Calculated properties

Na9Au [P63/m], no spin / r2SCAN meta-GGA / calculated electronic band gap: 0.00 eV
LuRu2Sn [Fm-3m] / AM05 / calculated electronic band gap: 0.00 eV
Zr2Ta2C2PN [P4/mmm], superlattice with a 2 + 2 repeat / optB88-vdW / calculated electronic band gap: 0.00 eV
TaI3F6 [C2] / HSE06 hybrid DFT / calculated electronic band gap: 2.15 eV
zincblende ZnSe, under uniaxial strain of +2% in the [111] direction / r2SCAN meta-GGA / calculated electronic band gap: 1.77 eV; vs experimental value: unstrained ZnSe (F-43m): band gap 2.67 eV (300 K, direct)
Ca2ZnN2 [I4/mmm] / DFT (PBEsol) / calculated electronic band gap: 0.66 eV; vs experimental value: band gap 1.6 eV (crystalline Ca2ZnN2, powder)
AgRhO2 [R-3m], cell parameters taken from NaRhO2 / SCAN / calculated electronic band gap: 0.88 eV
NaBeAs [P6_3/mmc] / HSE06 hybrid DFT / calculated electronic band gap: 1.96 eV